Q: What does SG4 give for Ag2HgGeTe4 (space group I-4)?
A: The lowest optical phonon at the zone centre (negative if imaginary) is 18.96 cm⁻¹.

Q: What does r²SCAN give for TiFePtGa (space group F-43m)?
A: The wavelength (dip in reflectance) is 580 nm and the reflectance (dip in reflectance) is 45 %.

Q: What does r2SCAN+U give for CsLuMnO3 (space group No. 63)?
A: The electron mass (along a) is 0.50 m_e, the electron mass (along b) is 0.52 m_e and the electron mass (along c) is 0.57 m_e.

Task: estimate the r²SCAN result for Nb3MoMn2 (space group No. 123).
Answer: interband ε2 (3 eV) 21 and interband ε2 (5 eV) 15

Q: What does r2SCAN+U give for InCrVF6 (space group P312) (at 300 K)?
A: The median speed (heat carriers along the best direction) is 1.5 km/s and the median lifetime (heat carriers along the best direction) is 1.6 ps.

Task: estimate the r2SCAN+rVV10 with HSE06 band edges result for W_{Pa} in RbPaS3 (space group No. 221) (in the growth regime where the defect forms most readily).
Answer: formation energy with Fermi level in mid gap 2.56 eV

Q: What does LDA give for SnSTe (space group No. 24) (uniaxially strained by -3% along [100]) (remark: doubtful: it relaxed to a cell whose proportions differ from the given one's by over 8%)?
A: The lowest optical phonon at the zone centre (negative if imaginary) is -47.25 cm⁻¹.

Q: What does r²SCAN give for MgNi6Sn6 (space group P6/mmm)?
A: The plasma frequency is 3.69 eV, the rms Fermi velocity is 3.90 ×10⁵ m/s, the resistivity times mean free path is 16.0 ×10⁻¹⁶ Ω m², the lowest plasma frequency is 3.04 eV, the highest plasma frequency is 4.72 eV and the resistivity times mean free path along best axis is 11.1 ×10⁻¹⁶ Ω m².

Q: What does r²SCAN give for SrAl (space group Cmcm)?
A: The volume is 33.9 Å³/atom.

Q: What does r²SCAN give for a Zr6RuTe2(11-20) slab (space group No. 189) (outermost layer 2 Zr, subsurface RuTe2)?
A: The work function is 3.10 eV.

Task: estimate the HSE06+D3 result for AlHfTe3 (space group No. 148).
Answer: volume 28.7 Å³/atom

Task: estimate the GGA-PBEsol result for MgTe (space group R3m) (at 2 GPa).
Answer: lowest optical phonon at the zone centre (negative if imaginary) 28.51 cm⁻¹, mean lattice thermal conductivity at 300 K 4.418 W/(m K), lattice thermal conductivity across the c axis at 300 K 4.516 W/(m K), lattice thermal conductivity along the c axis at 300 K 4.222 W/(m K) and mean lattice thermal conductivity at 300 K with a single isotope of each element 4.523 W/(m K)

Q: What does r²SCAN give for MgNiIr4Ga2 (space group P4/mmm) (remark: metallic, and in good metals electrons carry most of the heat)?
A: The bulk over shear modulus is 2.03, the longitudinal sound speed is 5.05 km/s, the transverse sound speed is 2.75 km/s, the mean sound speed is 3.07 km/s, the Debye temperature is 383 K and the minimum lattice thermal conductivity is 1.0 W/(m K).

Q: What does r2SCAN+rVV10 give for Cs2BaZnBi2 (space group No. 26)?
A: The plasma frequency is 0.42 eV, the rms Fermi velocity is 3.33 ×10⁵ m/s, the lowest plasma frequency is 0.27 eV, the highest plasma frequency is 0.61 eV and the resistivity times mean free path along best axis is 527 ×10⁻¹⁶ Ω m².

Task: estimate the LDA result for NaV2O4 (space group No. 15).
Answer: volume 10.6 Å³/atom
Experiment gives it a volume of 11.58 Å³/atom (293 K, diffraction).

Task: estimate the r²SCAN result for Ta2PtAl3 (space group No. 166).
Answer: permittivity at 633 nm (ε1) 3.6 and permittivity at 633 nm (ε2) 22

Q: What does r²SCAN give for Cu2ZnBr4 (space group No. 111)?
A: The formation energy is -0.74 eV/atom.

Task: estimate the r²SCAN result for ThMoB4 (space group No. 65).
Answer: sizes of spin moments (with spin-orbit coupling, Mo) 0.22 μB and net spin moment (with spin-orbit coupling) 0.37 μB per formula unit

Q: What does HSE06 give for Sc2MnAuC (space group No. 123) (under 4 GPa) (remark: not the ground state; without LO-TO splitting)?
A: The highest zone-center phonon is 674 cm-1.

Q: What does HSE06 give for N_{O} in hafnium pyroarsenate (space group No. 14) (Wyckoff 4e, x = 0.46, y = 0.07, z = 0.36) (remark: further charges may be stable)?
A: The transition level above valence band (0/-1) is 3.09 eV and the transition level below conduction band (0/-1) is 3.16 eV.

Task: estimate the r2SCAN+SOC result for K2AgAlAs2 (space group Ibam).
Answer: valence spin splitting 0.00 meV, valence spin splitting coefficient α 0.00 eV Å, conduction spin splitting 0.00 meV and conduction spin splitting coefficient α 0.00 eV Å

Q: What does r²SCAN give for La4RhIn3 (space group No. 123)?
A: The width of hyperbolic range is 0.00 eV and the mean interband ε2 from 800 to 2500 nm is 37.

Q: What does HSE06 give for electrons in TlTmSe2 (space group No. 166)?
A: The Seebeck coefficient at 900 K (doping 1e+18 per cm³) is -720 μV/K, the Seebeck coefficient at 900 K (doping 1e+19 per cm³) is -522 μV/K, the Seebeck coefficient at 900 K (doping 1e+20 per cm³) is -325 μV/K and the Seebeck coefficient at 900 K (doping 1e+21 per cm³) is -148 μV/K.

Q: What does SCAN give for SrSeO4 (space group P21/c)?
A: The formation energy is -1.87 eV/atom.
Measurements on it find a formation enthalpy of -1142.6 kJ/mol (298 K).